Calculated properties

ThBC$_{2}$P [C2, no. 5] by r2SCAN -> calculated density 6.25 g/cm3, cohesive energy per atom 6.75 eV/atom, density of states at the Fermi energy 0.019 per eV per atom
Li$_{8}$CuN$_{3}$ [P6/mmm, no. 191] by HSE06 -> calculated minimum vertical gap between the valence and conduction bands 1.82 eV
zircon-type yttrium orthoarsenate [I4$_{1}$/amd, no. 141] by a calculation of effective masses (r2SCAN on HSE06's structure, without spin-orbit coupling) -> m$_{h}$* along the lightest direction 2.62 m₀, hole effective mass in the heaviest direction 6.51 m₀, energy separation to the next band at the valence band maximum 0.36 eV, minimum interband spacing to the next-higher band over near-edge electron states 1.86 eV, closest approach in energy of the top valence band to the next lower band around the VBM 0.02 eV, magnitude of the exchange splitting of the conduction band edge 0.00 eV
half-Heusler yttrium palladium bismuthide by r2SCAN with spin-orbit coupling -> uniaxial spin fraction at the CB edge (r2SCAN) 50 %, r2SCAN spin splitting at the conduction band minimum 33 meV, spin splitting at the top of the valence band with the r2SCAN meta-GGA 0.000 meV, r²SCAN conduction-band-edge Rashba constant 0.57 eV Å, valley splitting at the valence band maximum (r2SCAN) 0.000 meV
SrPdZn [Pnma] by r2SCAN -> formation energy per atom -0.6 eV/atom
AlBiO$_{3}$ [R$\bar{3}$, no. 148], +1.2% biaxial strain in the (0001) plane by PBE+D3(BJ) -> min. optical phonon freq. at Γ (imag. as negative) 107.1 cm^-1
LiN [Pmmm, no. 47] by r2SCAN -> calculated density 1.93 g/cm3, energy above the convex hull of competing phases -84 meV per atom, cohesive energy per atom 3.57 eV/atom, density of states at the Fermi energy 0.20 per eV per atom
NaTaS$_{2}$ [P$\bar{6}$m2, no. 187] by r2SCAN -> formation energy per atom -1.3 eV/atom
CdP$_{2}$O$_{6}$ (cadmium metaphosphate) [I$\bar{4}$, no. 82] by LDA -> atomic volume 14 Å³/atom; vs measured: CdP2O6 (C2/c): volume = 13.41 Å³/atom (296 K, diffraction)
delta′-NbN [P63/mmc] by PBEsol -> bulk resistivity at room temperature 15 micro-ohm cm; vs measured: NbN (phase not stated): resistivity = 58 μΩ cm
MnTi$_{2}$O$_{4}$ [I4$_{1}$/a, no. 88], double counting: following, kelvin: 600 by PBEsol+DMFT at 600 K, paramagnetic -> E$_{g}$ (DMFT, paramagnetic) 0.0 eV, maximum persistent local magnetic moment along one axis in the paramagnetic state (DMFT) 4.8 μB
Ba$_{2}$TeS [P4/mmm, no. 123] by revPBE -> E$_{mix}$ (ref. BaS and BaTe, both Fm$\bar{3}$m) 84.74 meV per atom